Compound  Space group  System  Theory  Remark  Result  expt.
Cs2ZrI5Br  I4mm  -  r2SCAN+rVV10  -  nearest neighbours (Zr–Br) 2.61 Å; nearest neighbours (Zr–I) 2.87 Å; nearest neighbours (Cs–I) 4.05 Å  -
Ba6RhPt2  Pnnm  -  r²SCAN  -  mean Bader basin volume (Ba) 42.1 Å³; mean Bader basin volume (Rh) 44.3 Å³; mean Bader basin volume (Pt) 46.3 Å³  -
Cu6Hf2ZrAs6  P-31m  -  GGA-PBEsol  -  density of states within about 0.4 eV of the Fermi level 0.205 states/eV per atom  -
Sr2Zn2As3  C2/m  -  HSE06 + spin-orbit coupling  -  undoped Seebeck coefficient (best conducting, 600 K) 50 μV/K; undoped Seebeck coefficient (best conducting, 900 K) 64 μV/K; undoped Seebeck coefficient (second, 600 K) -208 μV/K; undoped Seebeck coefficient (second, 900 K) -89 μV/K; undoped Seebeck coefficient (third, 600 K) -462 μV/K; undoped Seebeck coefficient (third, 900 K) -305 μV/K  -
stannite-type Cu2MgSnS4  -  -  r²SCAN  -  highest mode slope 9.1 cm-1/GPa; highest mode Gruneisen parameter 1.76; least Gruneisen parameter of modes from 50 cm-1 -1.2; bulk modulus 71 GPa  -
delta-RbPbI3  -  -  r²SCAN  -  electronic permittivity by r2SCAN 4.78  RbPbI3 (Pnma): electronic permittivity = 4.82 (film, refractive index from interference)
Sr6TiO8  Fm-3m  O vacancy (V_{O}), site 24e at 0.2 0 0  HSE06  further charges may be stable  transition level above valence band (+2/+1) 2.86 eV; transition level below conduction band (+2/+1) 1.89 eV; transition level above valence band (+1/0) 3.99 eV; transition level below conduction band (+1/0) 0.76 eV  -
Ca2MnAlSe5  Cmc21  -  r²SCAN  -  elastic constant (C11) 102 GPa; elastic constant (C12) 29.2 GPa; elastic constant (C13) 25.2 GPa; elastic constant (C22) 53.9 GPa; elastic constant (C23) 40.2 GPa; elastic constant (C33) 58.5 GPa  -
BSeF  P3m1  -  rev-vdW-DF2  doubtful: two programs disagree under rev-vdW-DF2  lattice thermal conductivity along the c axis at 300 K 1.679 W/(m K)  -
HfZr2Cu  P4/mmm  -  LDA  -  formation energy -0.08 eV per atom  -
Y8Si3Te3S  R-3m  -  r2SCAN+rVV10  -  nearest neighbours (Y–Si) 2.83 Å; nearest neighbours (Y–S) 2.89 Å; nearest neighbours (Y–Te) 3.09 Å  -
Zn4P6ON12  I-43m  C replacing O (C_{O}), in equilibrium with the phases into which the crystal would decompose  r2SCAN with HSE06 band edges  -  formation energy with Fermi level in mid gap 3.18 eV  -